Computed values

Formula & Symmetry & System & Method & Remark & Result & measured \\
\hline
BaLaAgSe3 & Cmcm & electrons & r2SCAN + spin-orbit coupling & - & Seebeck coefficient at 600 K (doping 1e+18 per cm³) -561 μV/K; Seebeck coefficient at 600 K (doping 1e+19 per cm³) -364 μV/K; Seebeck coefficient at 600 K (doping 1e+20 per cm³) -178 μV/K; Seebeck coefficient at 600 K (doping 1e+21 per cm³) -51 μV/K & - \\
intermetallic Ba₂Ag₄In₃Sn & P4̄m2, #115 & (001) surface, outermost layer a half layer of Ba, subsurface In and, on the other side, outermost layer a half layer of Ba, subsurface Ag & r²SCAN & - & mean surface energy 0.78 J/m²; mean tensile surface stress averaged over directions -0.4 N/m & - \\
zirconium mercury oxide (Zr₃HgO) & Cmcm, #63 & (130) surface & r²SCAN & - & work function 3.71 eV & - \\
Ba₂PbSiZn₂ & P6̄m2, #187 & - & PBEsol & without LO-TO splitting & highest zone-center phonon frequency 218 cm-1 & - \\
platinum (100)/ditungsten boride (001) & - & - & r2SCAN+rVV10 & - & work of separation 6.79 J/m²; shortest distance across 2.62 Å; contact potential 0.676 eV & - \\
zinc-blende ZnO & - & - & r²SCAN & - & volume 11.8 Å³/atom & ZnO (P63mc): volume 11.90 Å³/atom (298 K, diffraction) \\
lead tin sulfide (PbSnS₂) & Amm2, #38 & +1% biaxial strain in the (001) plane & r2SCAN+rVV10 & - & hole mass (harmonic mean over directions) 0.219 m_e; energy relative to the unstrained cell 1.971 meV/atom; mean in-plane stress, positive in tension 1.256 GPa & - \\
rubidium copper titanium sulfide (Rb₂Cu₂TiS₄) & P4₂/mcm, #132 & H interstitial & r2SCAN with HSE06 band edges & further charges may be stable & zero phonon line (hole capture at charge -1) 1.72 eV; relaxation energy (hole capture at charge -1) 0.49 eV; mean phonon energy (hole capture at charge -1) 50 meV; lower bound on the Huang Rhys factor (hole capture at charge -1) 9.9; classical barrier to nonradiative capture (hole capture at charge -1) 0.77 eV; emission peak if radiative (hole capture at charge -1) 1.23 eV & - \\